Computed values

formula & symmetry & case & method & remark & result & lab value \\
\hline
Ru2LaGe2B & P4/mmm & - & DFT (r2SCAN) & - & reflectivity (450 nm) 42 %; reflectivity (550 nm) 40 %; reflectivity (633 nm) 40 %; reflectivity (650 nm) 40 % & - \\
Hf2RhGe2 & C2/m & - & DFT (r2SCAN) & - & ρλ figure of merit along the worst transport axis 29.9 ×10⁻¹⁶ Ω m² & - \\
Sn6Au2AgPt & P2_1/c & - & DFT (r2SCAN) & - & average Bader volume of Pt 24.2 Å^3; average Bader volume of Ag 20.8 Å^3; average Bader volume of Au 24.8 Å^3; average Bader volume of Sn 23.5 Å^3 & - \\
Tb2BaS4 & Pnma & K substituting for Ba (KBa) & DD-RSH-CAM & 4f levels left out & trap level Et − Ev (+/-) 0.64 eV; trap depth Ec − Et (+/-) 2.40 eV & - \\
CuYS2 & P2/m & - & DFT (r2SCAN) & - & dimensionless Fröhlich coupling strength for electrons 0.834; binding energy of the electron polaron 30 meV; electron polaron mass 0.54 m_0; hole Fröhlich parameter αh 1.00; stabilisation energy of the hole polaron 36 meV; hole polaron effective mass 0.78 m_0 & - \\
AlN & - & - & G₀W₀@r2SCAN & - & G₀W₀ valence-band complexity factor 2.4; mh* (G0W0, lightest direction) 0.39 m_0; mh* (G0W0, heaviest direction) 3.54 m_0; assured hole complexity factor (G0W0) 2.4; assured G0W0 hole DOS effective mass 1.70 m_0 & - \\
Ag5AuZn6 & Immm & - & DFT (r2SCAN) & - & ρλ figure of merit along the worst transport axis 11.0 ×10⁻¹⁶ Ω m² & - \\
NdFeGe2 & P-1 & - & DFT (r2SCAN) & - & principal EFG component Vzz at the Fe site 3.21 ×10²¹ V/m²; iron electric field gradient (EFG) asymmetry parameter 0.68 & - \\
Fe2Ca3Si4O14 & C2/c & - & r2SCAN+U & - & largest local moment 3.89 μB; volume magnetization μ0M 0.00 T; energy of the lowest non-ferromagnetic order relative to the ferromagnetic state -55 meV per magnetic atom & - \\
NbTiGeC & P6_3mc & - & r2SCAN+SOC & - & density of states within about 0.2 eV of the Fermi energy 0.504 states/eV per atom & - \\
GaTaTiC & P-3m1 & - & HISS & - & theoretical VBM–CBM gap 0.0 eV & - \\
TlBe2(BO3)F2 & R32 & - & DFT (r2SCAN) & - & maximum longitudinal piezoelectric stress coefficient 0.05 C/m²; effective d33 along the optimum direction 0.3 pC/N; largest shear piezoelectric strain coefficient 0.6 pC/N; magnitude of dh 0.0 pC/N; max. longitudinal piezo voltage constant g 2.7 mV m/N; largest squared electromechanical coupling coefficient for thickness vibration 0.0 % & - \\
BaNiF6 & R-3m & (11-20) surface, 11.0 Å film & SG4 & doubtful: it includes the strain energy of another functional's geometry & E_surf 0.2 J/m2 & - \\
Ti6C3S2 & C2/m & -1% biaxial strain in the (100) plane & DFT-LDA & - & density of states within about 0.4 eV of the Fermi energy 0.518 states/eV per atom & - \\
Ta2IrS6 & C2/m & - & r2SCAN+rVV10 & - & ratio of absorption cross-section to particle volume for a small sphere suspended in water at wavelengths of 400 to 700 nm 9.5 μm²/μm³; ratio of absorption cross-section to particle volume for a small sphere suspended in water at wavelengths of 700 to 1350 nm 6.0 μm²/μm³ & - \\
SrN2O6 & Pa-3 & - & MS2 & - & c33 45.8 GPa; c44 18.4 GPa; c66 18.4 GPa & C44 = 15.9 GPa (293 K, ultrasonic) \\
InVO4 & Cmcm & interstitial In & r2SCAN with HSE06 band edges & - & 300 K emission peak width (FWHM) for capture of a VBM hole by the +2 charge state 0.65 eV & - \\
ScPdYSe3 & Cmcm & - & DFT (r2SCAN) & - & average volume per atom 21 Å³/atom & - \\
Ni3O4 & Cmmm & - & r2SCAN+U shifted to the HSE06 gap & - & refractive index at 589 nm for light polarized along a 2.58; b-axis refractive index at 589 nm 2.78; refractive index at 589 nm for light polarized along c 2.95 & - \\
cinnabar (HgS) & - & - & r2SCAN+D4 & - & bulk modulus B 21 GPa & bulk modulus = 19.4 GPa (cinnabar, powder, compressibility data) \\
NiSrTeO6 & P312 & at a temperature of 600 K & r2SCAN+U & - & upper cut-off frequency enclosing 50% of the integrated spectral thermal conductivity κ(ω) 79 1/cm; upper cut-off frequency enclosing 90% of the integrated spectral thermal conductivity κ(ω) 215 1/cm & - \\
Pd3NiTi2HfAs4 & Pm & - & DFT (r2SCAN) & - & Ni NQCC (absolute value) 4.11 MHz; highest pure quadrupole resonance frequency of nickel 2.06 MHz & - \\
diamond (C) & - & pair made of substitutional As and substitutional Be (AsC–BeC) & hybrid DFT (HSE06) & - & total magnetic moment in charge state +1 0 μB; total magnetic moment in charge state 0 1 μB; total magnetic moment in charge state -1 0 μB & - \\
RhBa4Sb & C2/c & - & DFT (r2SCAN) & - & N(EF) 0.63 per eV per atom & - \\
Zn5S4Te & R3m & - & SevenNet-0+D3(BJ) (machine-learned potential) & - & ΔEf -0.7 eV per atom & - \\
Zn3RhLa2 & Pmm2 & Cu substituting for Rh (CuRh), 1-in-4 replacement & hybrid DFT (HSE06) & - & density of states within about 0.4 eV of the Fermi energy 0.626 states/eV per atom & - \\
C6H6BiCl4N3 & P-1 & - & r2SCAN+rVV10 & - & principal EFG component Vzz at the Bi site 18.9 ×10²¹ V/m²; bismuth electric field gradient (EFG) asymmetry parameter 0.72; Bi NQCC (absolute value) 193 MHz; highest pure quadrupole resonance frequency of bismuth 30.7 MHz & - \\
AuCsC2 & P4_2/mmc & - & BLYP+D3(BJ) & - & ΔEf 0.1 eV per atom & - \\
Bi4GaGe4O18As & P-1 & - & r2SCANh & - & average volume per atom 15 Å³/atom & - \\
Sn3ZnIr4Sr2 & P-4m2 & - & r2SCAN+D3(BJ)-ATM & - & density of states within about 0.4 eV of the Fermi energy 0.393 states/eV per atom & - \\
CrCo2S4 & Imma & - & DFT (r2SCAN) & - & site-averaged Cr spin moment (incl. induced contributions) 2.91 μB & - \\
AlGaSTeSe & P1 & under biaxial strain of -0.5% in the (100) plane & DFT (PBEsol) & - & E_onset (α = 10 μm⁻¹) 2.401 eV; power reflection coefficient at 589 nm 30.71 %; optical constant n at 589 nm 3.482; extinction coefficient k at 589 nm 0.113; optical constant n at 193 nm 1.645; extinction coefficient k at 193 nm 2.322 & - \\